DFT results

At the DFT-r2SCAN level, Ga3MgLaO7 in Cmm2 shows a r2SCAN electronic dielectric constant of 3.44.

According to DFT-r2SCAN, CaI2·2H2O in C2/m has a r2SCAN electronic dielectric constant of 2.96.

At the DFT-r2SCAN level, Nb3Li3TeO12 in P1 shows a r2SCAN electronic dielectric constant of 4.89.

At the DFT-r2SCAN level, β-aluminum arsenate shows a r2SCAN electronic dielectric constant of 2.32.

At the DFT-r2SCAN level, α-cristobalite silica in P4_12_12 shows a r2SCAN electronic dielectric constant of 2.20. In experiments on it, the electronic permittivity is 2.2 (along c).

According to DFT-r2SCAN, chalcopyrite CuAlS2 in I-42d has a r2SCAN electronic dielectric constant of 5.99.

At the DFT-r2SCAN level, ordered K0.5Na0.5S in P6_3/mmc shows a r2SCAN electronic dielectric constant of 3.19.

At the DFT-r2SCAN level, β-zinc oxalate shows a r2SCAN electronic dielectric constant of 3.07.